First-principles data

Crystal  Space group  Case  expt.  Method  Remark  Result
MgAu₂Al  #123  -  -  DFT-r2SCAN  -  CIE L* 93; CIELAB a* -1; b* value -1; CIE 1976 a,b chroma 2
double perovskite La₂MgGeO₆  -  at T = 300 K  -  DFT-r2SCAN  -  lattice component of thermal conductivity (κl) 3.0 W/m·K; isotopically pure lattice thermal conductivity 3.0 W/m·K; lattice thermal conductivity at a grain size of 100 nm 2.6 W/m·K; phononic thermal diffusivity 1.1 mm²/s; CV/V 2.76 MJ/(m³ K); heat-capacity-weighted phonon–phonon linewidth in per cent of frequency 3.0
α-SnS  #62  -  electronic permittivity 14 (single crystal, along c, 300 K, oscillator fit to polarised far-infrared reflectivity)  PBE+D3  -  electronic dielectric constant 16.8
orthorhombic LaYO₃(100) with a cubic InP(110) overlayer  -  -  -  r²SCAN+rVV10  -  interfacial work of separation 1.36 J m-2; minimum distance across the interface d_min 2.12 angstrom; interfacial dipole 1.18 eV
C₂H₄K₂N₈O₂  #14  -  -  r²SCAN+rVV10  -  B/G ratio 2.64; longitudinal sound velocity vL 4.67 km s⁻¹; shear wave velocity 2.34 km s⁻¹; Debye velocity 2.63 km s⁻¹; Debye temperature TD 348 K; κph,min 1.0 W/m·K
Sb₃Te₂S₂  #12  (101̄) surface plane  -  r²SCAN+rVV10  -  WF 4.29 eV
CrPaZrO6  P-31c  -  -  r²SCAN+U  -  magnitude of ms(Cr) with SOC 2.55 μB; total spin moment (SOC included) 3.00 μB per formula unit
K₂VI₄Br₂  #12  -  -  r²SCAN+U+rVV10  -  volume magnetization μ0M 0.037 T
TiSbS4  C2/m  -  -  r²SCAN+rVV10  -  first-neighbor distance r(Ti–S) 2.44 angstrom; first-neighbor distance r(Sb–S) 2.56 angstrom
BaGeB₂Se₆  #1  -  -  DFT-r2SCAN  signs depend on the cell's orientation  piezoelectric modulus e31 0.07 C/m2; piezoelectric modulus e32 0.10 C/m2; piezoelectric modulus e33 0.61 C/m2; piezoelectric modulus e34 0.05 C/m2; piezoelectric modulus e35 0.22 C/m2; piezoelectric modulus e36 0.15 C/m2
Cd₃PCl₃  #164  -  -  r²SCAN+rVV10  -  mean phonon frequency ⟨ω⟩ for Cd atoms 92 1/cm; mean phonon frequency ⟨ω⟩ for P atoms 311 1/cm; mean phonon frequency ⟨ω⟩ for Cl atoms 149 1/cm
monoclinic Cu₂GeS₃  -  ε_biax = +1.5% in the (010) plane  -  DFT-r2SCAN  -  first-shell S bond distance (max.) 2.380 angstrom; (010) out-of-plane strain -1.043 %
K₂CuCdSiAs₃  #6  -  -  r²SCAN+rVV10  -  cell volume per atom 29.2 Å³/atom
Gd₁₁Y₅O₂₄  #5  (211̄) surface plane, terminated by 3 O over 3 O, 3 O, 3 O and 6 Gd, from the bulk band edges  -  DFT-HSE06  -  CBM depth below vacuum 1.38 eV
Cu2Zn3  P-3m1  -  -  DFT-r2SCAN  -  interband contribution to ε2 at 3 eV 10; interband contribution to ε2 at 5 eV 5.1
LiTbSe₂  #166  lithium-site magnesium (Mg_Li), under the most favorable growth conditions for the defect  -  r²SCAN with HSE06 band edges  further charges may be stable  midgap formation energy -0.88 eV
CaAlO(BO₃)  #37  calcium-site lithium (Li_Ca), under the most favorable growth conditions for the defect  -  r²SCAN with HSE06 band edges  further charges may be stable  midgap formation energy 1.17 eV
Ag₂Zn(CO₃)₂  #148  -  -  DFT-r2SCAN  -  single-axis rms displacement u_rms (Ag, 0 K) 0.048 angstrom; single-axis rms displacement u_rms (Zn, 0 K) 0.045 angstrom; single-axis rms displacement u_rms (C, 0 K) 0.054 angstrom; single-axis rms displacement u_rms (O, 0 K) 0.065 angstrom
TaRuPtCu  #47  -  -  DFT-r2SCAN  -  ρ(300 K) 10.3 micro-ohm cm
CaTi2Pt2  I4/mmm  -  -  PBEsol+DMFT  -  largest persistent d-electron local moment in the paramagnet 0.129 μB; largest instantaneous d-shell moment m_inst 1.637 μB; quasiparticle mass renormalisation 1.128
non-crystalline O₆₀Al₄₀  -  silver at an interstitial site (Agᵢ), averaged over sites  -  DFT-HSE06  this method failed its lab check; a learned potential made the glass; often metastable  (3+/2+) CTL above the VBM -0.10 eV; (3+/2+) CTL below the CBM 5.56 eV
PtBe₅  #216  electron transport  -  HSE06 + spin-orbit coupling  -  S at carrier concentration 1e+18 cm⁻³ and T = 300 K -560 uV/K; S at carrier concentration 1e+19 cm⁻³ and T = 300 K -384 uV/K; S at carrier concentration 1e+20 cm⁻³ and T = 300 K -207 uV/K; S at carrier concentration 1e+21 cm⁻³ and T = 300 K -74 uV/K
Sc₃Mg₂Zr₂  #65  -  -  DFT-r2SCAN  -  bulk elastic modulus 58 GPa
HfFe₂Al₁₀  #63  -  -  DFT-r2SCAN  metallic, and in good metals electrons carry most of the heat  B/G ratio 1.62; longitudinal sound velocity vL 6.94 km s⁻¹; shear wave velocity 4.03 km s⁻¹; Debye velocity 4.48 km s⁻¹; Debye temperature TD 544 K; κph,min 1.4 W/m·K